Q: What does GGA-PBEsol give for InAgSiSe₄ (I4̄)?
A: The ΔH_f is -0.4 eV atom⁻¹.

Task: estimate the r²SCAN result for MgSnSe2 (R-3m).
Answer: electric field gradient V_zz at Mg 0.21 ×10²¹ V/m², EFG asymmetry (Mg) 0.00, modulus of the magnesium nuclear quadrupole coupling e²Qq/h 1.01 MHz, highest zero-field quadrupole resonance frequency of the Mg nuclei 0.303 MHz, electric field gradient V_zz at Sn 0.137 ×10²¹ V/m² and EFG asymmetry (Sn) 0.00

Task: estimate the r2SCAN+rVV10 result for ZnMnCr4Te8 (F-43m).
Answer: electric field gradient V_zz at Zn 0.00 ×10²¹ V/m², electric field gradient V_zz at Mn 0.00 ×10²¹ V/m², electric field gradient V_zz at Cr -1.08 ×10²¹ V/m², EFG asymmetry (Cr) 0.00, modulus of the chromium nuclear quadrupole coupling e²Qq/h 3.91 MHz and highest zero-field quadrupole resonance frequency of the Cr nuclei 1.95 MHz

Task: estimate the r2SCAN+U+rVV10 result for SnNiF₄ (C2).
Answer: d ln μ/d ln V of the magnetic moment μ 0.02 and bulk modulus 36.1 GPa

Task: estimate the r²SCAN result for Ce₃CaP₄ (Cmmm).
Answer: avg. Bader charge (Ca) 1.46 e, avg. Bader charge (Ce) 1.72 e and avg. Bader charge (P) -1.66 e

Q: What does r²SCAN give for Pd6Au5In (P2/m)?
A: The V/N is 16 Å^3/atom.

Task: estimate the r²SCAN result for Ag₅Ca₄Ge₃ (Cm).
Answer: orbital-resolved DOS at E_F for Ca 3d (eV⁻¹ per Ca atom) 0.32, orbital-resolved DOS at E_F for Ag 4d (eV⁻¹ per Ag atom) 0.034, orbital-resolved DOS at E_F for Ge 4s (eV⁻¹ per Ge atom) 0.021 and orbital-resolved DOS at E_F for Ge 4p (eV⁻¹ per Ge atom) 0.31

Q: What does r2SCAN with HSE06 band edges give for Tb on Zn's site in Zn2Si2SbAs3 (C2)?
A: The ZPL position for hole capture by a center of charge 0 is 1.16 eV, the Franck-Condon shift d_FC for capture of a hole by a center of charge 0 is 0.29 eV, the mean phonon energy E_ph for capture of a hole by the 0 charge state is 29 meV, the lower-bound estimate of the Huang–Rhys parameter S for hole trapping in charge state 0 is 9.9, the classical activation energy for non-radiative capture of a hole by the defect with charge 0 is 0.66 eV and the PL peak position for radiative hole capture by the 0 charge state is 0.87 eV.

Task: estimate the r2SCAN + SOC result for hole carriers in Cd₅TeS₄ (R3m) (remark: The undoped crystal's own electrons and holes change the coefficient by 10 μV/K or more up to 10¹⁹ per cm³ at 300 K, up to 10¹⁹ at 600 K and up to 10²⁰ at 900 K, and the second set's often at heavier doping and lower temperature too. Those values, of which some even have their sign reversed, hang on the gap, and on giving electrons and holes the same relaxation time. r2SCAN can close a real gap. HSE06 gives these bands a gap of 0.31 eV).
Answer: Seebeck coefficient α for a doping density of 1e+19/cm³ at 300 K 124 uV/K and Seebeck coefficient α for a doping density of 1e+20/cm³ at 300 K 40 uV/K

Task: estimate the r2SCAN+U result for InMn₃Cs₂F₁₂ (R3̄m).
Answer: average QTAIM atomic volume of Cs 40.8 Å³, average QTAIM atomic volume of Mn 8.8 Å³, average QTAIM atomic volume of In 11.2 Å³ and average QTAIM atomic volume of F 16.0 Å³

Q: What does r²SCAN give for GaPr₃Ge₃ (Imm2)?
A: The D_calc is 6.87 g cm⁻³, the energy relative to competing phases is 18 meV/atom and the electronic density of states at the Fermi level N(E_F) is 0.45 per eV per atom.

Q: What does r²SCAN give for Pb₃Mg₅Rb₂ (I4/mmm)?
A: The interband ε_2 at 3 eV is 20 and the interband ε_2 at 5 eV is 1.6.

Q: What does r²SCAN give for Sc2Hf3NbN6 (C2/m)?
A: The V/N is 11 Å^3/atom.

Task: estimate the HSE06 result for AmKCs₂Cl₆ (Fm3̄m).
Answer: computed energy gap 3.1 eV

Q: What does r2SCAN+rVV10 give for C₁₃H₁₄Cl₂N₂O₂RuS (P1̄)?
A: The electron effective mass m* is 16.00 m_0.

Task: estimate the r²SCAN result for gadolinium titanate (Gd₂Ti₂O₇) (Fd3̄m).
Answer: E_above_hull 0.0 meV/atom, E_coh 6.98 eV atom⁻¹ and D_calc 6.58 g cm⁻³
Experimentally, it has a density of 6660 kg/m³.

Q: What does r²SCAN give for the Pt₃Y₇ (101̄0) surface (P6₃mc)?
A: The E_vac − E_F is 2.9 eV.

Q: What does r²SCAN give for PdAgAs₂O₇ (C2)?
A: The largest magnetic moment from the spin density integrated over an atomic sphere is 0.62 Bohr magnetons.

Task: estimate the r²SCAN result for Ti₂SiN (P6₃/mmc).
Answer: r2SCAN-calculated λ × mean-squared phonon energy 431 meV², r2SCAN logarithmically averaged phonon energy ħω_log 30.4 meV and depairing current density J_d of the defect-free crystal 0.00 MA/cm²

Q: What does SevenNet-0 (machine-learned potential) give for CoRuSc₄ (P4/mmm) ((001) plane strained biaxially by +0.5%)?
A: The V/N is 20 Å^3/atom.

Q: What does r²SCAN give for La8PtGa2 (C2/m)?
A: The number of 5d electrons per lanthanum atom in filled states is 2.2, the E_F-referenced center of mass of the occupied La 5d partial DOS is -1.35 eV, the number of 4f electrons per lanthanum atom in filled states is 0.1, the E_F-referenced center of mass of the occupied La 4f partial DOS is -1.09 eV, the number of 5d electrons per platinum atom in filled states is 8.8 and the E_F-referenced center of mass of the occupied Pt 5d partial DOS is -3.65 eV.

Task: estimate the r2SCAN+U result for Li₂CoCO₇S (P2₁/m).
Answer: average QTAIM atomic volume of Li 3.6 Å³, average QTAIM atomic volume of Co 9.5 Å³, average QTAIM atomic volume of C 3.5 Å³, average QTAIM atomic volume of S 3.4 Å³ and average QTAIM atomic volume of O 16.0 Å³

Task: estimate the r²SCAN result for Zn₂PdRh (Fm3̄m).
Answer: interband ε_2 at 0.5 eV 15, interband ε_2 at 0.75 eV 17, interband ε_2 at 1 eV 19, interband ε_2 at 1.25 eV 22, interband ε_2 at 1.5 eV 21 and interband ε_2 at 2 eV 17

Q: What does rVV10 give for C₁₀H₁₈Br₂N₄S₂Sn (P1̄) (at p = 1.5 GPa)?
A: The V/N is 10 Å^3/atom.
In the lab, C10H18Br2N4S2Sn (P-1) at ambient pressure shows a volume of 11.75 Å³/atom (293 K, diffraction).